We ran r2SCAN on Zr2Cr4Si5 in Ibam and found that its volume is 14 Å³/atom. Experiment gives it a volume of 13.99 Å³/atom (diffraction).
When TaNbC2 in P-6m2 (pressure: 20 GPa) is calculated with optB88-vdW, the volume is 11 Å³/atom.
We ran vdW-DF3-opt1 on MgZrCo in Cmcm (at 9 GPa) and found that its volume is 16 Å³/atom.
When Nb4Ni3PtSi8 in I-42m is calculated with SOGGA, the volume is 14 Å³/atom.